First-principles data

Experiment gives BiSeBr (Pnma) an optical gap of 1.54 eV (light polarised E perpendicular to c). According to DD-RSH-CAM, bismuth selenide bromide (BiSeBr) (P6$_{3}$mc) has a theoretical bandgap of 2.19 eV. According to HSE, CeNiBeSi$_{2}$ (I$\bar{4}$m2) has a theoretical bandgap of 0.00 eV. Experiment gives Ca2CdTeO6 (P21/c) a band gap of 3.9 eV (powder, diffuse reflectance). At the r²SCAN0 level, Ca$_{2}$CdTeO$_{6}$ (Fm$\bar{3}$m) shows a theoretical bandgap of 4.67 eV. At the LDA (VWN) level, KMnAs (P4/nmm) (remark: not the ground state) shows a theoretical bandgap of 0.00 eV. According to GGA-PBEsol, LaAuZnAl2 (I-4m2) has a theoretical bandgap of 0.00 eV. According to revTPSS, Cr$_{4}$Ru (I4/m) ((001)-plane biaxial strain: -1%) has a theoretical bandgap of 0.00 eV. According to HSE, a random alloy of CuGa$_{0.125}$In$_{0.875}$Se$_{2}$ (I$\bar{4}$2d) has a theoretical bandgap of 0.82 eV. At the HSE level, praseodymium oxyselenide (Pr$_{2}$O$_{2}$Se) (P$\bar{3}$m1) (remark: 4f levels left out) shows a theoretical bandgap of 3.15 eV. According to HSE, CrAuSe$_{4}$ (P2/m) has a theoretical bandgap of 0.60 eV. According to r²SCAN, In$_{4}$AlP$_{4}$As (R3m) (biaxially strained by +2% in the (11$\bar{2}$0) plane, cell otherwise fixed) has a theoretical bandgap of 0.63 eV. At the HSEsol level, Pb$_{4}$CdS$_{2}$Te$_{3}$ (Cm) shows a theoretical bandgap of 0.84 eV. According to HSE, Cu$_{2}$PtSi (Imm2) has a theoretical bandgap of 0.00 eV. In the lab, unstrained TaB2 (P6/mmm) shows a band gap of 0 eV (metallic, no gap). According to HSE, AlB2-type TaB2 (P6/mmm) (+1.2% shear strain between [0001] and [11-20]) has a theoretical bandgap of 0.00 eV. At the HSE level, Tl3BiPu2Se6 (C2/m) shows a theoretical bandgap of 1.45 eV. According to HSE, the (110) surface of Ti$_{2}$W (I4/mmm) (d$_{slab}$ = 11.3 Å) has a theoretical bandgap of 0.00 eV. At the r²SCAN+rVV10 level, Ca3Sb2 (P-3m1) shows a theoretical bandgap of 1.06 eV.